Simulation summary

According to r2SCAN+DMFT at 600 K, paramagnetic, RuO2 (space group I4/m) (double counting: following, bands: r2scan, kelvin: 600) has a band gap of the paramagnetic state from DMFT of 0.0 eV, a DFT+DMFT mass enhancement factor of 1.46, a coefficient of the T-linear electronic heat capacity per formula unit in DMFT of 6.2 mJ/(mol K²), a largest long-time local moment (z component, paramagnetic DMFT) of 0.42 μB and a largest single-axis instantaneous local moment from dynamical mean-field theory of 1.61 μB. In experiments on RuO2 (P42/mnm), the band gap is 0 eV (a metal, no gap) and the Sommerfeld coefficient is 5.13 mJ/(mol K²) (from 1.1 to 10 K, from the heat capacity, on a single crystal). At the PBEsol+DMFT at 600 K with a fixed double counting, paramagnetic level, NiPt (space group R-3m) (double counting: fixed, bands: pbesol, kelvin: 600) shows a band gap of the paramagnetic state from DMFT of 0.0 eV, a DFT+DMFT mass enhancement factor of 2.02, a coefficient of the T-linear electronic heat capacity per formula unit in DMFT of 20.8 mJ/(mol K²), a largest long-time local moment (z component, paramagnetic DMFT) of 0.45 μB and a largest single-axis instantaneous local moment from dynamical mean-field theory of 1.06 μB. In the lab, Pt0.5Ni0.5 (alloy, disordered fcc, Fm-3m) shows a band gap of 0 eV (a metal, no gap) and a Sommerfeld coefficient of 12.81 mJ/(mol K²) (polycrystal, disordered, low-temperature specific heat). At the PBEsol+DMFT at 600 K with a fixed double counting, paramagnetic level, thiospinel CuTi2S4 (space group Fd-3m) (double counting: fixed, kelvin: 600) shows a band gap of the paramagnetic state from DMFT of 0.0 eV, a DFT+DMFT mass enhancement factor of 1.30, a coefficient of the T-linear electronic heat capacity per formula unit in DMFT of 16.2 mJ/(mol K²), a largest long-time local moment (z component, paramagnetic DMFT) of 0.20 μB and a largest single-axis instantaneous local moment from dynamical mean-field theory of 1.49 μB. As measured, CuTi2S4 (spinel, Fd-3m) has a band gap of 0 eV (metallic, no gap). As measured, CuTi2S4 (Fd-3m) has a Sommerfeld coefficient of 23.87 mJ/(mol K²) (below 10 K, by relaxation calorimetry, on a polycrystal). At the PBEsol+DMFT at 600 K with a fixed double counting, paramagnetic level, 2H-NbSe₂ shows a band gap of the paramagnetic state from DMFT of 0.0 eV, a DFT+DMFT mass enhancement factor of 1.21, a coefficient of the T-linear electronic heat capacity per formula unit in DMFT of 8.5 mJ/(mol K²), an instantaneous local moment (DFT+DMFT) of 1.713 μB and a local magnetic moment at long times in dynamical mean-field theory of 0.30 μB. Experiment gives it a band gap of 0 eV (a metal, no gap) and a Sommerfeld coefficient of 20.49 mJ/(mol K²). According to r2SCAN+DMFT at 600 K with a fixed double counting, paramagnetic, V₂C (space group Pbcn) has a band gap of the paramagnetic state from DMFT of 0.0 eV, a DFT+DMFT mass enhancement factor of 1.21, a coefficient of the T-linear electronic heat capacity per formula unit in DMFT of 3.8 mJ/(mol K²), a largest single-axis instantaneous local moment from dynamical mean-field theory of 1.77 μB and a largest long-time local moment (z component, paramagnetic DMFT) of 0.10 μB. When VC0.5 (alloy, orthorhombic, Pbcn) is measured, the band gap is 0 eV (a metal, no gap) and the Sommerfeld coefficient is 2.27 mJ/(mol K²). At the PBEsol+DMFT at 600 K with a fixed double counting, paramagnetic level, C14 NbCo₂ (space group P6₃/mmc) shows a band gap of the paramagnetic state from DMFT of 0.0 eV, a DFT+DMFT mass enhancement factor of 1.46, a coefficient of the T-linear electronic heat capacity per formula unit in DMFT of 18.6 mJ/(mol K²), a largest single-axis instantaneous local moment from dynamical mean-field theory of 1.76 μB and a largest long-time local moment (z component, paramagnetic DMFT) of 0.38 μB. When NbCo2 (MgCu2 type, Fd-3m) is measured, the band gap is 0 eV (a metal, no gap) and the Sommerfeld coefficient is 18.9 mJ/(mol K²). According to PBEsol+DMFT at 600 K with a fixed double counting, paramagnetic, Cr₂GaC (space group P6₃/mmc) (double counting: fixed, bands: pbesol, kelvin: 600) has a band gap of the paramagnetic state from DMFT of 0.0 eV, a DFT+DMFT mass enhancement factor of 1.60, a coefficient of the T-linear electronic heat capacity per formula unit in DMFT of 15.3 mJ/(mol K²), a largest long-time local moment (z component, paramagnetic DMFT) of 0.70 μB and a largest single-axis instantaneous local moment from dynamical mean-field theory of 2.08 μB. In the lab, Cr2GaC (Cr2AlC type, P63/mmc) shows a band gap of 0 eV (a metal, no gap) and a Sommerfeld coefficient of 20.248 mJ/(mol K²) (specific heat). According to PBEsol+DMFT at 600 K with a fixed double counting, paramagnetic, MnGa₄ (space group Im3̄m) has a band gap of the paramagnetic state from DMFT of 0.0 eV, a DFT+DMFT mass enhancement factor of 1.76, a coefficient of the T-linear electronic heat capacity per formula unit in DMFT of 19.6 mJ/(mol K²), an instantaneous local moment (DFT+DMFT) of 2.019 μB and a local magnetic moment at long times in dynamical mean-field theory of 0.70 μB. Experimentally, it has a band gap of 0 eV (a metal, no gap) and a Sommerfeld coefficient of 9.15 mJ/(mol K²) (at low temperatures, by relaxation calorimetry, on several crystals glued together). At the r2SCAN+DMFT at 600 K with a fixed double counting, paramagnetic level, Mo₃Al₂C (space group P4₁32) shows a band gap of the paramagnetic state from DMFT of 0.0 eV, a DFT+DMFT mass enhancement factor of 1.14, a coefficient of the T-linear electronic heat capacity per formula unit in DMFT of 7.4 mJ/(mol K²), an instantaneous local moment (DFT+DMFT) of 1.74 μB and a local magnetic moment at long times in dynamical mean-field theory of 0.13 μB. Experimentally, it has a band gap of 0 eV (a metal, no gap) and a Sommerfeld coefficient of 18.66 mJ/(mol K²) (above 5.5 K, by relaxation calorimetry, on a polycrystal). According to PBEsol+DMFT at 600 K with a fixed double counting, paramagnetic, beta-FeB (space group Pnma) (double counting: fixed, bands: pbesol, kelvin: 600) has a band gap of the paramagnetic state from DMFT of 0.0 eV, a DFT+DMFT mass enhancement factor of 2.40, a coefficient of the T-linear electronic heat capacity per formula unit in DMFT of 21.0 mJ/(mol K²), a largest long-time local moment (z component, paramagnetic DMFT) of 0.90 μB and a largest single-axis instantaneous local moment from dynamical mean-field theory of 1.92 μB. When FeB (Pnma) is measured, the band gap is 0 eV (a metal, no gap) and the Sommerfeld coefficient is 10.33 mJ/(mol K²). At the r2SCAN+DMFT at 600 K with a fixed double counting, paramagnetic level, V2GeC (space group P63/mmc) shows a band gap of the paramagnetic state from DMFT of 0.0 eV, a DFT+DMFT mass enhancement factor of 1.19, a coefficient of the T-linear electronic heat capacity per formula unit in DMFT of 7.3 mJ/(mol K²), a largest single-axis instantaneous local moment from dynamical mean-field theory of 1.77 μB and a largest long-time local moment (z component, paramagnetic DMFT) of 0.13 μB. Experimentally, it has a band gap of 0 eV (MAX phase, a metal, no gap) and a Sommerfeld coefficient of 19 mJ/(mol K²) (MAX phase, low-temperature heat capacity). According to r2SCAN+DMFT at 600 K with a fixed double counting, paramagnetic, YCoGe (space group Pnma) (double counting: fixed, kelvin: 600) has a band gap of the paramagnetic state from DMFT of 0.0 eV, a DFT+DMFT mass enhancement factor of 1.38, a coefficient of the T-linear electronic heat capacity per formula unit in DMFT of 6.5 mJ/(mol K²), a largest long-time local moment (z component, paramagnetic DMFT) of 0.26 μB and a largest single-axis instantaneous local moment from dynamical mean-field theory of 1.45 μB. Experimentally, YCoGe (Pnma) has a band gap of 0 eV (a metal, no gap) and a Sommerfeld coefficient of 6.6 mJ/(mol K²) (below 10 K, from the specific heat, on a single crystal). According to PBEsol+DMFT at 600 K with a fixed double counting, paramagnetic, AgMo₆S₈ Chevrel phase (double counting: fixed, kelvin: 600) has a band gap of the paramagnetic state from DMFT of 0.0 eV, a DFT+DMFT mass enhancement factor of 1.11, a coefficient of the T-linear electronic heat capacity per formula unit in DMFT of 21.3 mJ/(mol K²), a largest long-time local moment (z component, paramagnetic DMFT) of 0.10 μB and a largest single-axis instantaneous local moment from dynamical mean-field theory of 1.73 μB. Experiment gives AgMo6S8 (Chevrel phase, R-3) a Sommerfeld coefficient of 41 mJ/(mol K²) (single crystal, normal state at 60 kOe, extrapolated to 0 K, thermal relaxation calorimetry). Experiment gives AgMo6S8 (Chevrel, R-3) a band gap of 0 eV (a metal, no gap). According to PBEsol+DMFT at 600 K with a fixed double counting, paramagnetic, CoSi (space group P2₁/c) has a band gap of the paramagnetic state from DMFT of 0.0 eV, a DFT+DMFT mass enhancement factor of 1.30, a coefficient of the T-linear electronic heat capacity per formula unit in DMFT of 1.6 mJ/(mol K²), a largest single-axis instantaneous local moment from dynamical mean-field theory of 1.32 μB and a largest long-time local moment (z component, paramagnetic DMFT) of 0.08 μB. In experiments on CoSi (B20, P213), the Sommerfeld coefficient is 1.1 mJ/(mol K²). At the PBEsol+DMFT at 600 K with a fixed double counting, paramagnetic level, Co₃B (space group Cmcm) (double counting: fixed, kelvin: 600) shows a band gap of the paramagnetic state from DMFT of 0.0 eV, a DFT+DMFT mass enhancement factor of 2.00, a coefficient of the T-linear electronic heat capacity per formula unit in DMFT of 47.1 mJ/(mol K²), a largest long-time local moment (z component, paramagnetic DMFT) of 0.60 μB and a largest single-axis instantaneous local moment from dynamical mean-field theory of 1.55 μB. Measurements on Co3B (Pnma) find a band gap of 0 eV (a metal, no gap) and a Sommerfeld coefficient of 21.148 mJ/(mol K²). At the PBEsol+DMFT at 600 K with a fixed double counting, paramagnetic level, γ′-Ni₃Ga (double counting: fixed, bands: pbesol, kelvin: 600) shows a band gap of the paramagnetic state from DMFT of 0.0 eV, a DFT+DMFT mass enhancement factor of 1.68, a coefficient of the T-linear electronic heat capacity per formula unit in DMFT of 22.6 mJ/(mol K²), a largest long-time local moment (z component, paramagnetic DMFT) of 0.16 μB and a largest single-axis instantaneous local moment from dynamical mean-field theory of 1.01 μB. Measurements on Ni3Ga (Cu3Au type, Pm-3m) find a band gap of 0 eV (a metal, no gap) and a Sommerfeld coefficient of 24 mJ/(mol K²).